DFT results

Q: What does r²SCAN+rVV10 give for the (111) surface of CsAg3Te2 in C2/m?
A: The γ_surf is 0.37 J/m2.

Q: What does r2SCAN give for orthorhombic Sc4GeS2 in Cmcm?
A: The resistivity–mean free path product along the worst axis is 30.0 ×10⁻¹⁶ Ω m².

Task: estimate the r²SCAN+rVV10 result for monoclinic Nb3TeI2Br2Cl3 in Cm.
Answer: total magnetic moment per atom 0.00 μB/atom

Task: estimate the r2SCAN result for tetragonal Nb2VPt in P42/mmc.
Answer: slope of ln(magnetic moment) vs. ln(volume) 2.00 and incompressibility K 201 GPa

Q: What does PET-OMat-S+D3(BJ) (machine-learned potential) give for R-Nb2O5 ([001] axis strained uniaxially by +1.2%)?
A: The mean atomic volume is 14.6 A^3/atom.
In the lab, unstrained Nb2O5 (C2/m) shows a volume of 14.64 Å³/atom (diffraction).

Q: What does r2SCAN give for HoPd2Ge2 in I4/mmm?
A: The a-axis resistivity at room temperature is 33 uOhm cm and the ρ (I ∥ c) at room temperature is 13 uOhm cm.

Q: What does r2SCAN give for cubic inverse Heusler Mn2RhGa?
A: The L* is 72, the a* coordinate in CIELAB color space is 1, the yellowness (b*) is -2 and the CIELAB chroma C* is 2.

Task: estimate the r2SCAN result for tetragonal LaYZr2 in P4mm.
Answer: average Bader charge of La 0.40 e, average Bader charge of Y 0.77 e and average Bader charge of Zr -0.59 e

Q: What does r2SCAN give for 4H-ZnS (temp. 300 K)?
A: The median free path of the heat carriers is 330 nm, the median phonon group velocity (heat-carrying modes) is 2.7 km/s and the median τph (heat carriers) is 110 ps.

Task: estimate the r2SCAN result for orthorhombic CrNiIr2 in Pmmm.
Answer: ε″ (interband, 3 eV) 23 and ε″ (interband, 5 eV) 6.5

Q: What does r2SCAN give for orthorhombic Y2TaRu3 in Cmmm?
A: The spectral reflectance R(λ) at 450 nm is 46 %, the spectral reflectance R(λ) at 550 nm is 48 %, the spectral reflectance R(λ) at 633 nm is 52 % and the spectral reflectance R(λ) at 650 nm is 53 %.

Task: estimate the r2SCAN result for monoclinic Li2PbNpSe4 in P2/m.
Answer: E_hull 26 meV per atom, cohesive energy per atom 3.87 eV per atom, ρ_calc 6.49 g/cm³ and formation energy E_f calculated with spin–orbit coupling (SOC) -1.279 eV per atom

Task: estimate the r2SCAN result for La3Pd2Pt2Ge4 in Immm.
Answer: resistivity–mean free path product along the worst axis 28.4 ×10⁻¹⁶ Ω m²

Task: estimate the r2SCAN result for orthorhombic LiAg2O3 in Pmmn.
Answer: total magnetic moment per atom 0.00 μB/atom

Task: estimate the HSE06 result for monoclinic RbCrSnSe4 in Pm.
Answer: computed minimum vertical gap between the valence and conduction bands 1.54 eV and computed band gap with SOC 1.05 eV

Task: estimate the r2SCAN result for tetragonal Mn5Co3(100) surface in P4/mmm.
Answer: γ_surf 2.10 J/m2

Q: What does r2SCAN give for cubic NaNbO3?
A: The E_hull is 33 meV per atom, the cohesive energy per atom is 5.91 eV per atom and the ρ_calc is 4.42 g/cm³.
Experiment gives NaNbO3 (Pbcm) a density of 4.57 g/cm³ (theoretical (X-ray) density).

Task: estimate the r²SCAN+rVV10 and r²SCAN result for trigonal Nd2TeS2 in P-3m1.
Answer: electron–LO-phonon coupling constant αe 1.26, conduction-band polaron binding energy 36 meV, electron-polaron mass m_pol 0.67 m₀, αh 1.17, E_bind of the hole polaron 33 meV and hole polaron effective mass 0.57 m₀

Task: estimate the r²SCAN+rVV10 result for triclinic C16H20MnN10O4S2 in P-1.
Answer: on-site magnetic moment m_Mn 4.20 Bohr magnetons

Task: estimate the vdW-DF-C09 result for monoclinic TiMoSi4 in C2/m.
Answer: computed energy gap 0.00 eV

Q: What does r2SCAN give for monoclinic Y3Mg2In4 in C2/m?
A: The resistivity–mean free path product along the worst axis is 25.2 ×10⁻¹⁶ Ω m².

Q: What does r²SCAN+rVV10 give for P4S7 in P21/c?
A: The mean atomic volume is 23.8 A^3/atom.

Q: What does r²SCAN + spin-orbit coupling give for rhombohedral Hf2TaMn9 in R-3m?
A: The Hf orbital moment for magnetization along [0.50 1 0.01] is -0.016 Bohr magnetons and the local orbital moment on Hf for spin quantisation along the a axis is -0.018 Bohr magnetons.

Task: estimate the DD-RSH-CAM result for orthorhombic ordered Mg0.5Zn0.5Te in Pmn21 ([100] axis strained uniaxially by +1%).
Answer: computed direct band gap 2.840 eV

Q: What does r²SCAN with HSE06 band edges give for interstitial O in Zn3O(SO4)2 in P21/m?
A: The zero-phonon transition energy for electron capture by the q = -1 defect is 2.49 eV, the reorganization energy for electron capture by the q = -1 defect is 1.73 eV, the avg. phonon energy (e⁻ capture at q = -1) is 79 meV, the Huang–Rhys factor (lower bound) for electron capture in the -1 charge state is 21.9 and the classical barrier for electron capture by multiphonon emission at a center of charge -1 is 0.08 eV.

Q: What does r2SCAN give for Cu2GaAl3 in P-4m2?
A: The E_form is -0.19 eV per atom.

Q: What does r2SCAN give for orthorhombic Sc3Cu4Ge2Si2 in Immm?
A: The rigidity modulus is 84.6 GPa, the Young's modulus of elasticity is 207 GPa, the ν is 0.22, the ρ_calc is 5.84 g/cm³, the incompressibility K is 124 GPa and the universal anisotropic index is 0.08.

Task: estimate the r2SCAN result for monoclinic Fe8Co2Ni in C2/m.
Answer: computed energy gap 0.00 eV

Task: estimate the r²SCAN+U result for orthorhombic Cu2NiF5 in Cmcm (temp. 300 K).
Answer: median free path of the heat carriers 9.8 nm, median phonon group velocity (heat-carrying modes) 2.0 km/s and median τph (heat carriers) 3.3 ps

Task: estimate the r2SCAN result for Ca4IrGa3 in Pmm2.
Answer: position of the reflectivity dip 450 nm and R at the reflectance dip 44 %

Q: What does PBEsol give for monoclinic GaAl4B3P8 in Cm?
A: The E_form is -0.26 eV per atom.

Q: What does r2SCAN give for monoclinic Ce2C2Cl in C2/c?
A: The max. atomic-sphere spin moment ms is 0.79 Bohr magnetons.